We ran r2SCAN meta-GGA on Be6Nb2VN9 (space group Cm) and found that its crystal density is 4.18 g cm⁻³, its decomposition energy ΔEd (compound minus competing phases) is 63 meV/atom and its atomization energy per atom is 5.72 eV/atom.

We ran r2SCAN+rVV10 on Ac2H (space group R3m) and found that its maximum on-site magnetic moment is 0.06 μ_B, its net magnetization is 0.06 T, its Fermi-level spin polarization magnitude is 13 % and its FM stabilisation energy against the most favourable competing order is 117 meV per magnetic atom.

We ran PET-MAD-S 1.6 (machine-learned potential) on trigonal BaSi2 (space group P-3m1) ((0001)-plane biaxial strain: -1.5%) and found that its energy relative to the unstrained structure is 3.477 meV/atom and its half-trace of the in-plane stress tensor (compression negative) is -1.525 GPa.

We ran DFT (PBEsol) on a (001) film of Cu2Sb (ca. 12 Å thick, outermost antimony exchanged for germanium) and found that its mean density of states in a window of roughly ±0.2 eV centred on EF is 0.309 states/eV per atom.

When Co2Cu (space group P-3m1) is calculated with r2SCAN meta-GGA (remark: the magnetic order is undecided), the maximum on-site magnetic moment is 1.94 μ_B, the net magnetization is 0.00 T, the Fermi-level spin polarization magnitude is 0.0 % and the FM stabilisation energy against the most favourable competing order is -2 meV per magnetic atom.

We ran r2SCAN meta-GGA on Sc6BeSbP (space group P-6) and found that its volume per atom is 21 Å³ per atom.

When Ta6AuIn (space group Pm-3) is calculated with r2SCAN meta-GGA, the ΔEf is 0.0 eV/atom.

We ran r2SCAN meta-GGA on half-Heusler LiZnAs (space group F-43m) and found that its G-modulus is 47 GPa and its elastic modulus is 112 GPa.

We ran an optimally tuned hybrid (PBE-based, with a spin-orbit correction) on Ba2IF3 (space group P-3m1) and found that its calculated direct–fundamental bandgap difference (optimally tuned hybrid functional) is 0.00 eV.

We ran DFT (PBEsol) on K4CdSb2 (space group R-3m) (remark: doubtful) and found that its hole conductivity effective mass (directional harmonic mean) is 1.478 m₀.

When LuInO3 (space group R-3) is calculated with r2SCAN+rVV10, the crystal density is 8.58 g cm⁻³, the decomposition energy ΔEd (compound minus competing phases) is 42 meV/atom and the atomization energy per atom is 6.03 eV/atom. When LuInO3 (P63cm) is measured, the density is 8.3 g/cm³.

We ran r2SCAN0 on Tl2SiF6 (space group Fm-3m) and found that its calculated Eg is 7.2 eV.

When a (111)-oriented surface of B2 ScPd is calculated with r2SCAN+rVV10, the γ_surf is 1.7 J/m².

When beta-MnO2 is calculated with r2SCAN+U, the maximum on-site magnetic moment is 2.52 μ_B, the net magnetization is 0.00 T and the FM stabilisation energy against the most favourable competing order is -31 meV per magnetic atom. As measured, MnO2 (P42/mnm) has an ordered moment of 2.34 μB (rutile, for Mn, neutron scattering).

When Sn2Br3Cl3 (space group R3) is calculated with r2SCAN+rVV10, the calculated Eg is 1.7 eV.

We ran r2SCAN meta-GGA on Mo3Se2I2 (space group P1) and found that its volume per atom is 25 Å³ per atom.